At the vdW-DF-cx level, Sn5Te6 (R-3m) shows an energy cost of exfoliation per unit area (ΔE_exf) of 26.5 meV/Å^2, a monolayer ionization potential of 5.006 eV, an areal magnetization of an isolated monolayer of 0 μB per nm², a theoretical band gap shift of the free-standing single layer relative to the bulk of 0.00 eV and a vacuum potential step across an isolated monolayer of 0.00 eV.
At the r²SCAN level, Zr6CBi (R-3, #148) shows a Zr 4d projected DOS at the Fermi level (states/eV per Zr atom) of 0.49, a C 2p projected DOS at the Fermi level (states/eV per C atom) of 0.076, a Bi 6s projected DOS at the Fermi level (states/eV per Bi atom) of 0.006 and a Bi 6p projected DOS at the Fermi level (states/eV per Bi atom) of 0.047.
According to r²SCAN, a dilute Al solute in Nb3VS6 (P6322) (remark: it replaces V) has an enthalpy of solution at saturation of -0.01 eV and a solute-induced volume change of -1.2 Å³ per solute atom.
At the r²SCAN level, InTiSe2 (R-3m, #166) shows a mean net atomic charge of In from Bader analysis of 0.30 e, a mean net atomic charge of Ti from Bader analysis of 1.66 e and a mean net atomic charge of Se from Bader analysis of -0.98 e.
At the r²SCAN+SOC level, p-type carriers in C4H14O6P2Sn (P21/c, #14) (remark: The holes are so heavy that they may hop rather than move in bands, which the calculation assumes) shows a (S²σ/τ)_max at T = 300 K of 6.4 ×10¹⁰ W/(m K² s), a (S²σ/τ)_max at T = 600 K of 7.1 ×10¹⁰ W/(m K² s) and a (S²σ/τ)_max at T = 900 K of 6.7 ×10¹⁰ W/(m K² s).
At the r²SCAN+SOC level, electrons in C10H8AgN3O2 (P2/c) (remark: The undoped crystal's own electrons and holes change the coefficient by 10 μV/K or more up to 10¹⁹ per cm³ at 900 K, and the second set's often at heavier doping and lower temperature too. Those values hang on the gap, and on giving electrons and holes the same relaxation time. r2SCAN usually makes a gap too narrow. HSE06 gives these bands a gap of 2.16 eV) shows a 900 K Seebeck coefficient when doped to 1e+19 carriers per cubic centimeter of -530 μV K⁻¹, a 900 K Seebeck coefficient when doped to 1e+20 carriers per cubic centimeter of -375 μV K⁻¹ and a 900 K Seebeck coefficient when doped to 1e+21 carriers per cubic centimeter of -177 μV K⁻¹.
At the r²SCAN shifted to the HSE06 gap level, Y6MnSn2S14 (P3, #143) shows a static index of refraction (electronic only) of 2.54, an ion-clamped dielectric constant of 6.44, a refractive index n (λ = 589 nm) of 2.70, a birefringence in the long-wavelength limit of 0.071, a double refraction for 589 nm light of 0.093 and a photon energy at which the direct absorption coefficient reaches 1 μm⁻¹ of 2.52 eV.
According to HSE06+SOC, BaGe (Cmcm, #63) has an undoped a-axis Seebeck coefficient at 300 K of -1 μV K⁻¹, an undoped a-axis Seebeck coefficient at 600 K of -3 μV K⁻¹, an undoped a-axis Seebeck coefficient at 900 K of -6 μV K⁻¹, a Sb (undoped, 300 K) of -63 μV K⁻¹, a Sb (undoped, 600 K) of -98 μV K⁻¹ and a Sb (undoped, 900 K) of -129 μV K⁻¹.
In experiments on unstrained Pd2Si (P-62m), the volume is 13.94 Å³/atom (diffraction). According to PBEsol, Pd2Si (P-62m) (-1.5% uniaxial strain along [11-20]) has an atomic volume of 13.9 Å^3/atom.
According to HSE06, CsUNb2O8 (P-3m1, #164) has a size of the largest magnetic moment inside any uranium atomic sphere of 0.89 μ_B.
According to OFR2, Si5C3Sn2 (Imm2) has an atomic volume of 15.8 Å^3/atom.
According to r²SCAN, Y3Au2In9 (Immm, #71) has a σ_abs/V for a small spherical nanoparticle in water at λ = 400–700 nm of 11 μm²/μm³ and a σ_abs/V for a small spherical nanoparticle in water at λ = 700–1350 nm of 3.6 μm²/μm³.
At the r²SCAN+rVV10 level, a KHoS2(10-14) [R-3m]/AgInSe2(110) [I-42d] junction shows an interface separation energy of 0.539 J m-2, a d_min (film–substrate) of 2.54 angstrom and an interfacial dipole of -1.63 eV.
According to r²SCAN, PdCu4Au (F-43m, #216) has a N(EF) with SOC of 0.49 per eV per atom.
When IrTe2 (C2) is measured, the volume is 23.77 Å³/atom (100 K, diffraction). At the r²SCAN level, IrTe2 (C2/m, #12) shows an atomic volume of 24.3 Å^3/atom.
At the r²SCAN+U+rVV10 level, Cs3MoCl6 (P-31c, #163) shows a distance to the convex hull of 56 meV atom⁻¹ and a mass density of 2.97 g/cm^3.
According to r²SCAN+rVV10, C6H12N2O4Pd (P-1, #2) has an electron density-of-states effective mass of 9.8 m_e, a Nc at 300 K of 7.7e+20 per cm³, an energy difference between the first and second conduction bands of 0.01 eV, a mh* of 46 m_e, a valence band DOS mass of 19 m_e and an effective density of states for holes at T = 300 K of 2.1e+21 per cm³.
According to r²SCAN, Y2Si (I4/mcm, #140) has an atomic volume of 25.8 Å^3/atom.
According to r²SCAN, Ba2Ru2As2N (C2/m, #12) has a shear modulus μ of 38.4 GPa, a Young's modulus E of 98.2 GPa, a Poisson coefficient of 0.28, a mass density of 6.95 g/cm^3, an inverse volume compressibility of 72.3 GPa and an elastic anisotropy (universal index) of 0.73.
At the r²SCAN level, orthorhombic Mn2B (Fddd) shows a r.m.s. amplitude of vibration of manganese parallel to the a axis at 298 K of 0.052 angstrom, an rms vibrational amplitude of Mn in the b direction at 298 K of 0.052 angstrom, a square root of the c-axis mean-square displacement (MSD) of Mn at 298 K of 0.054 angstrom, a r.m.s. amplitude of vibration of boron parallel to the a axis at 298 K of 0.068 angstrom, an rms vibrational amplitude of B in the b direction at 298 K of 0.081 angstrom and a square root of the c-axis mean-square displacement (MSD) of B at 298 K of 0.062 angstrom.
At the r²SCAN level, Ba2Ta2O7 (Cmcm, #63) shows an E_f of -3.29 eV/atom.
At the r²SCAN level, SrGeRuO5 (C2/c, #15) (for T = 300 K) shows a κL of 5.5 W/m-K, a phonon thermal conductivity of the isotopically pure crystal of 5.5 W/m-K, a lattice thermal conductivity including grain-boundary scattering (100 nm grains) of 3.8 W/m-K, a lattice thermal diffusivity of 2.2 mm²/s, a ρc_v of 2.44 MJ/(m³ K) and a heat-capacity-weighted anharmonic linewidth-to-frequency ratio in percent of 1.9.
At the r²SCAN level, MnHC2O3 (P21/c) shows a C44 of 26.9 GPa, a C55 of 8.6 GPa, a C66 of 16.9 GPa, a C15 of 4.3 GPa, a C25 of -0.6 GPa and a C35 of 17.0 GPa.
According to r²SCAN, Mn2CoInN (P4/mmm, #123) has a Mn 3d projected DOS at the Fermi level (states/eV per Mn atom) of 0.31, a Co 3d projected DOS at the Fermi level (states/eV per Co atom) of 0.52, an In 5s projected DOS at the Fermi level (states/eV per In atom) of 0.017, an In 5p projected DOS at the Fermi level (states/eV per In atom) of 0.15 and a N 2p projected DOS at the Fermi level (states/eV per N atom) of 0.083.